- K$_2$AlH$_5$ (P4/mmm): r2SCAN, harmonic lowest optical phonon frequency ω$_{opt}$(Γ) in r2SCAN (< 0 if imaginary) 104 cm-1, highest q = 0 phonon frequency from the analytic part of the r2SCAN dynamical matrix 1516 cm-1, softest cell-doubling zone-boundary phonon in r2SCAN (imaginary frequencies given as negative) 35 cm-1, wavenumber of the largest imaginary mode at the r²SCAN level (written as negative, 0 if absent) 0 cm-1, highest phonon frequency calculated with r2SCAN 1691 cm-1, average phonon frequency (r2SCAN) 670 cm-1
- K2UO4 (I4/mmm), element: K: r2SCAN+rVV10, harmonic lowest optical phonon frequency ω$_{opt}$(Γ) in r2SCAN (< 0 if imaginary) 104 cm-1, highest q = 0 phonon frequency from the analytic part of the r2SCAN dynamical matrix 691 cm-1, softest cell-doubling zone-boundary phonon in r2SCAN (imaginary frequencies given as negative) -21 cm-1, wavenumber of the largest imaginary mode at the r²SCAN level (written as negative, 0 if absent) -21 cm-1, highest phonon frequency calculated with r2SCAN 809 cm-1
- ZnBe$_2$Br$_6$ (Pmm2): r2SCAN+rVV10, harmonic lowest optical phonon frequency ω$_{opt}$(Γ) in r2SCAN (< 0 if imaginary) 35 cm-1, highest q = 0 phonon frequency from the analytic part of the r2SCAN dynamical matrix 559 cm-1, softest cell-doubling zone-boundary phonon in r2SCAN (imaginary frequencies given as negative) 16 cm-1, wavenumber of the largest imaginary mode at the r²SCAN level (written as negative, 0 if absent) 0 cm-1, highest phonon frequency calculated with r2SCAN 585 cm-1, average phonon frequency (r2SCAN) 195 cm-1
- rock-salt scandium monoselenide (Fm-3m): r2SCAN, harmonic lowest optical phonon frequency ω$_{opt}$(Γ) in r2SCAN (< 0 if imaginary) 237 cm-1, highest q = 0 phonon frequency from the analytic part of the r2SCAN dynamical matrix 237 cm-1, softest cell-doubling zone-boundary phonon in r2SCAN (imaginary frequencies given as negative) 35 cm-1, wavenumber of the largest imaginary mode at the r²SCAN level (written as negative, 0 if absent) 0 cm-1, highest phonon frequency calculated with r2SCAN 239 cm-1, average phonon frequency (r2SCAN) 154 cm-1
- TlLaSe2 (P63/mmc), element: Tl: r2SCAN, harmonic lowest optical phonon frequency ω$_{opt}$(Γ) in r2SCAN (< 0 if imaginary) 31 cm-1, highest q = 0 phonon frequency from the analytic part of the r2SCAN dynamical matrix 189 cm-1, softest cell-doubling zone-boundary phonon in r2SCAN (imaginary frequencies given as negative) 17 cm-1, wavenumber of the largest imaginary mode at the r²SCAN level (written as negative, 0 if absent) 0 cm-1, highest phonon frequency calculated with r2SCAN 189 cm-1, average phonon frequency (r2SCAN) 93 cm-1
- InPS$_4$ (I-4): r2SCAN+rVV10, harmonic lowest optical phonon frequency ω$_{opt}$(Γ) in r2SCAN (< 0 if imaginary) 88 cm-1, highest q = 0 phonon frequency from the analytic part of the r2SCAN dynamical matrix 550 cm-1, softest cell-doubling zone-boundary phonon in r2SCAN (imaginary frequencies given as negative) 42 cm-1, wavenumber of the largest imaginary mode at the r²SCAN level (written as negative, 0 if absent) 0 cm-1, highest phonon frequency calculated with r2SCAN 583 cm-1, average phonon frequency (r2SCAN) 255 cm-1
- Ca$_2$LuAgSe$_4$ (Cmmm), element: Ag: r2SCAN+rVV10, harmonic lowest optical phonon frequency ω$_{opt}$(Γ) in r2SCAN (< 0 if imaginary) 26 cm-1, highest q = 0 phonon frequency from the analytic part of the r2SCAN dynamical matrix 248 cm-1, softest cell-doubling zone-boundary phonon in r2SCAN (imaginary frequencies given as negative) 22 cm-1, wavenumber of the largest imaginary mode at the r²SCAN level (written as negative, 0 if absent) 0 cm-1, highest phonon frequency calculated with r2SCAN 260 cm-1, average phonon frequency (r2SCAN) 130 cm-1
- AcN (P63mc): r2SCAN, harmonic lowest optical phonon frequency ω$_{opt}$(Γ) in r2SCAN (< 0 if imaginary) 65 cm-1, highest q = 0 phonon frequency from the analytic part of the r2SCAN dynamical matrix 391 cm-1, softest cell-doubling zone-boundary phonon in r2SCAN (imaginary frequencies given as negative) 44 cm-1, wavenumber of the largest imaginary mode at the r²SCAN level (written as negative, 0 if absent) 0 cm-1, largest phonon wavenumber at the r2SCAN level 495 cm-1, average phonon frequency (r2SCAN) 221 cm-1
- LiPdCuAu (P4/nmm), at: M: r2SCAN, harmonic lowest optical phonon frequency ω$_{opt}$(Γ) in r2SCAN (< 0 if imaginary) 75 cm-1, highest q = 0 phonon frequency from the analytic part of the r2SCAN dynamical matrix 406 cm-1, softest cell-doubling zone-boundary phonon in r2SCAN (imaginary frequencies given as negative) -23 cm-1, wavenumber of the largest imaginary mode at the r²SCAN level (written as negative, 0 if absent) -23 cm-1, highest phonon frequency calculated with r2SCAN 414 cm-1, lowest phonon frequency at the M point (r2SCAN, negative if imaginary) -23 cm-1
- LaZrTaO$_6$ (P321): r2SCAN, harmonic lowest optical phonon frequency ω$_{opt}$(Γ) in r2SCAN (< 0 if imaginary) 57 cm-1, highest q = 0 phonon frequency from the analytic part of the r2SCAN dynamical matrix 789 cm-1, softest cell-doubling zone-boundary phonon in r2SCAN (imaginary frequencies given as negative) 28 cm-1, wavenumber of the largest imaginary mode at the r²SCAN level (written as negative, 0 if absent) 0 cm-1, highest phonon frequency calculated with r2SCAN 796 cm-1, average phonon frequency (r2SCAN) 340 cm-1
- Ag2GaTe2Br (I-4m2), element: Ag: r2SCAN, harmonic lowest optical phonon frequency ω$_{opt}$(Γ) in r2SCAN (< 0 if imaginary) 23 cm-1, highest q = 0 phonon frequency from the analytic part of the r2SCAN dynamical matrix 226 cm-1, softest cell-doubling zone-boundary phonon in r2SCAN (imaginary frequencies given as negative) 15 cm-1, wavenumber of the largest imaginary mode at the r²SCAN level (written as negative, 0 if absent) 0 cm-1, highest phonon frequency calculated with r2SCAN 230 cm-1, average phonon frequency (r2SCAN) 102 cm-1
- Zr3TcOs2 (P-3m1): r2SCAN, harmonic lowest optical phonon frequency ω$_{opt}$(Γ) in r2SCAN (< 0 if imaginary) 137 cm-1, highest q = 0 phonon frequency from the analytic part of the r2SCAN dynamical matrix 224 cm-1, softest cell-doubling zone-boundary phonon in r2SCAN (imaginary frequencies given as negative) 83 cm-1, wavenumber of the largest imaginary mode at the r²SCAN level (written as negative, 0 if absent) 0 cm-1, highest phonon frequency calculated with r2SCAN 289 cm-1, average phonon frequency (r2SCAN) 170 cm-1
- Zr$_2$ONCl$_2$ (R3m): r2SCAN+rVV10, harmonic lowest optical phonon frequency ω$_{opt}$(Γ) in r2SCAN (< 0 if imaginary) 113 cm-1, highest q = 0 phonon frequency from the analytic part of the r2SCAN dynamical matrix 583 cm-1, softest cell-doubling zone-boundary phonon in r2SCAN (imaginary frequencies given as negative) -305 cm-1, most negative phonon frequency at the r²SCAN level (negative denotes imaginary, 0 if there are no imaginary modes) -305 cm-1, highest phonon frequency calculated with r2SCAN 593 cm-1
- ScAuSi (P-6m2), element: Au: r2SCAN, harmonic lowest optical phonon frequency ω$_{opt}$(Γ) in r2SCAN (< 0 if imaginary) 86 cm-1, highest q = 0 phonon frequency from the analytic part of the r2SCAN dynamical matrix 323 cm-1, softest cell-doubling zone-boundary phonon in r2SCAN (imaginary frequencies given as negative) 63 cm-1, wavenumber of the largest imaginary mode at the r²SCAN level (written as negative, 0 if absent) 0 cm-1, highest phonon frequency calculated with r2SCAN 379 cm-1, average phonon frequency (r2SCAN) 193 cm-1
- zirconium pyrovanadate (R-3): r2SCAN, harmonic lowest optical phonon frequency ω$_{opt}$(Γ) in r2SCAN (< 0 if imaginary) 74 cm-1, highest q = 0 phonon frequency from the analytic part of the r2SCAN dynamical matrix 1018 cm-1, softest cell-doubling zone-boundary phonon in r2SCAN (imaginary frequencies given as negative) 7 cm-1, wavenumber of the largest imaginary mode at the r²SCAN level (written as negative, 0 if absent) 0 cm-1, highest phonon frequency calculated with r2SCAN 1045 cm-1, average phonon frequency (r2SCAN) 390 cm-1 [experimental value: ZrV2O7 (Pa-3): highest zone-centre phonon = 1023 cm⁻¹ (powder, 295 K, Raman)]
- antiperovskite La$_3$InC: r2SCAN, harmonic lowest optical phonon frequency ω$_{opt}$(Γ) in r2SCAN (< 0 if imaginary) -242 cm-1, highest q = 0 phonon frequency from the analytic part of the r2SCAN dynamical matrix 133 cm-1, softest cell-doubling zone-boundary phonon in r2SCAN (imaginary frequencies given as negative) -112 cm-1, wavenumber of the largest imaginary mode at the r²SCAN level (written as negative, 0 if absent) -242 cm-1, highest phonon frequency calculated with r2SCAN 386 cm-1
- AsTeCl (P6$_3$mc): r2SCAN+D4, harmonic lowest optical phonon frequency ω$_{opt}$(Γ) in r2SCAN (< 0 if imaginary) 24 cm-1, highest q = 0 phonon frequency from the analytic part of the r2SCAN dynamical matrix 262 cm-1, softest cell-doubling zone-boundary phonon in r2SCAN (imaginary frequencies given as negative) 18 cm-1, wavenumber of the largest imaginary mode at the r²SCAN level (written as negative, 0 if absent) 0 cm-1, highest phonon frequency calculated with r2SCAN 262 cm-1, average phonon frequency (r2SCAN) 122 cm-1
- KAu$_3$S$_2$ (P-3m1), element: K: r2SCAN, harmonic lowest optical phonon frequency ω$_{opt}$(Γ) in r2SCAN (< 0 if imaginary) 43 cm-1, highest q = 0 phonon frequency from the analytic part of the r2SCAN dynamical matrix 337 cm-1, softest cell-doubling zone-boundary phonon in r2SCAN (imaginary frequencies given as negative) 13 cm-1, wavenumber of the largest imaginary mode at the r²SCAN level (written as negative, 0 if absent) 0 cm-1, highest phonon frequency calculated with r2SCAN 340 cm-1, average phonon frequency (r2SCAN) 133 cm-1
- CsRbPdP$_2$ (Cmcm), element: Rb: r2SCAN+rVV10, harmonic lowest optical phonon frequency ω$_{opt}$(Γ) in r2SCAN (< 0 if imaginary) 50 cm-1, highest q = 0 phonon frequency from the analytic part of the r2SCAN dynamical matrix 504 cm-1, softest cell-doubling zone-boundary phonon in r2SCAN (imaginary frequencies given as negative) 24 cm-1, wavenumber of the largest imaginary mode at the r²SCAN level (written as negative, 0 if absent) 0 cm-1, highest phonon frequency calculated with r2SCAN 505 cm-1, average phonon frequency (r2SCAN) 148 cm-1
- LaAcAl2O6 (P4/mmm), at: M: r2SCAN, harmonic lowest optical phonon frequency ω$_{opt}$(Γ) in r2SCAN (< 0 if imaginary) 91 cm-1, highest q = 0 phonon frequency from the analytic part of the r2SCAN dynamical matrix 692 cm-1, softest cell-doubling zone-boundary phonon in r2SCAN (imaginary frequencies given as negative) 58 cm-1, wavenumber of the largest imaginary mode at the r²SCAN level (written as negative, 0 if absent) 0 cm-1, highest phonon frequency calculated with r2SCAN 766 cm-1, average phonon frequency (r2SCAN) 366 cm-1
- CaSbIO$_7$ (Imma), element: Sb: r2SCAN+rVV10, harmonic lowest optical phonon frequency ω$_{opt}$(Γ) in r2SCAN (< 0 if imaginary) 84 cm-1, highest q = 0 phonon frequency from the analytic part of the r2SCAN dynamical matrix 849 cm-1, softest cell-doubling zone-boundary phonon in r2SCAN (imaginary frequencies given as negative) -3 cm-1, highest phonon frequency calculated with r2SCAN 893 cm-1
- orthorhombic Cu2GeSe3 (Imm2), element: Ge: r2SCAN+rVV10, harmonic lowest optical phonon frequency ω$_{opt}$(Γ) in r2SCAN (< 0 if imaginary) 51 cm-1, highest q = 0 phonon frequency from the analytic part of the r2SCAN dynamical matrix 275 cm-1, highest phonon frequency calculated with r2SCAN 283 cm-1, average phonon frequency (r2SCAN) 151 cm-1, ω$_{upper}$/ω$_{lower}$ of the lowest phonon gap (r2SCAN, 1 if none) 1.09, zero-point energy (r2SCAN) 28.1 meV atom⁻¹
- Rb$_3$Cl$_2$ (R-3m): r2SCAN+rVV10, harmonic lowest optical phonon frequency ω$_{opt}$(Γ) in r2SCAN (< 0 if imaginary) 35 cm-1, highest q = 0 phonon frequency from the analytic part of the r2SCAN dynamical matrix 153 cm-1, softest cell-doubling zone-boundary phonon in r2SCAN (imaginary frequencies given as negative) 7 cm-1, wavenumber of the largest imaginary mode at the r²SCAN level (written as negative, 0 if absent) 0 cm-1, highest phonon frequency calculated with r2SCAN 153 cm-1, average phonon frequency (r2SCAN) 82 cm-1
- BaOs$_2$Sb$_2$ (I4/mmm), element: Sb: r2SCAN+rVV10, harmonic lowest optical phonon frequency ω$_{opt}$(Γ) in r2SCAN (< 0 if imaginary) 75 cm-1, highest q = 0 phonon frequency from the analytic part of the r2SCAN dynamical matrix 220 cm-1, softest cell-doubling zone-boundary phonon in r2SCAN (imaginary frequencies given as negative) 39 cm-1, wavenumber of the largest imaginary mode at the r²SCAN level (written as negative, 0 if absent) 0 cm-1, highest phonon frequency calculated with r2SCAN 223 cm-1, average phonon frequency (r2SCAN) 130 cm-1